* YScGa$_6$ (space group P4/mmm): DFT-r2SCAN atomic volume 18.0 Å3/atom
* FePt2 (space group P-62m): DFT-PBEsol atomic volume 14.1 Å3/atom
* Ca3RhCu (space group P21/m), -0.8% biaxial strain in the (100) plane: DFT-r2SCAN atomic volume 24.5 Å3/atom
* Na2Ca2(SO4)3 (space group I213): DFT-PBEsol atomic volume 13.3 Å3/atom
* VRh$_2$Ir (space group P4/mmm): PET-OMAD-S (machine-learned potential) atomic volume 13.4 Å3/atom
* PdAu (space group R-3m), 4 + 4 superlattice: DFT-r2SCAN atomic volume 16.4 Å3/atom
* Ba$_2$Sm$_2$ZnMn$_2$FeO$_{10}$ (space group P-4m2): r2SCANh atomic volume 13.2 Å3/atom
* La$_4$Au$_2$O (space group I4/mmm): HSE12s atomic volume 27.2 Å3/atom
* TaGeW$_2$Si$_2$ (space group Amm2), at 10 GPa: DFT-r2SCAN atomic volume 14.4 Å3/atom
* In$_2$AlN$_3$ (space group P3m1), -1% biaxial strain in the (0001) plane: DFT-r2SCAN atomic volume 13.6 Å3/atom
* Mg$_5$MnS$_6$ (space group C2/m): DFT-r2SCAN atomic volume 17.6 Å3/atom
* Ta$_3$Ru$_2$ (space group R-3m): DFT-PBEsol atomic volume 16.4 Å3/atom
* Ba$_2$Cu$_2$Al (space group R-3m): r2SCAN+rVV10 atomic volume 30.5 Å3/atom
* MgPb$_3$SnS$_5$ (space group R3m): DFT-r2SCAN atomic volume 24.4 Å3/atom
* Sr$_3$Ga$_2$Ge$_4$ (space group C2/m): DFT-r2SCAN atomic volume 25.1 Å3/atom
* melilite-type Ba$_2$MgGe$_2$O$_7$: r2SCAN+U atomic volume 16.3 Å3/atom
* V4W4Mo (space group I4/mmm): DFT-r2SCAN atomic volume 14.7 Å3/atom
* NaLiCd$_3$O$_4$ (space group Cm): MACE-MPA-0 (machine-learned potential) atomic volume 14.9 Å3/atom
* PdPtAuCu$_2$ (space group Cm): r2SCAN+SOC atomic volume 14.2 Å3/atom
* Cu$_2$GeO$_2$ (space group C2/c): HISS atomic volume 13.2 Å3/atom
* MgTaRuAu (space group F-43m): MACE-MPA-0 (machine-learned potential) atomic volume 16.4 Å3/atom
* HfCoV$_2$Ge$_2$ (space group I4mm): r2SCAN+rVV10 atomic volume 14.9 Å3/atom
* Ni$_4$GaAs$_3$ (space group P-6m2): DFT-r2SCAN atomic volume 14.0 Å3/atom
* TlAg2MoBr8 (space group P-1): r2SCAN+U+rVV10 atomic volume 28.5 Å3/atom
* Sc$_3$Te$_2$Se (space group P-3m1), -1.5% uniaxial strain along [0001]: DFT-PBEsol atomic volume 22.7 Å3/atom
* C$_5$H$_{12}$O$_4$ (space group I-4): SevenNet-l3i5+D3(BJ) (machine-learned potential) atomic volume 7.2 Å3/atom; vs experiment: volume = 7.49 Å³/atom (15 K, diffraction)
* InAsO4 (space group P21/c): DFT-r2SCAN atomic volume 10.8 Å3/atom
* PbHgS$_2$ (space group P3m1): SevenNet-0 (machine-learned potential) atomic volume 31.2 Å3/atom
* Al3CO2 (space group P21/c): r2SCAN+rVV10 atomic volume 12.6 Å3/atom
* MgHg2Cd8TcS12 (space group P1): HSEsol atomic volume 24.4 Å3/atom
* Ti$_5$Ni$_6$Al (space group Immm): DFT-r2SCAN atomic volume 13.0 Å3/atom
* Au$_6$InO$_8$Cl (space group Fm-3m): DFT-r2SCAN atomic volume 15.2 Å3/atom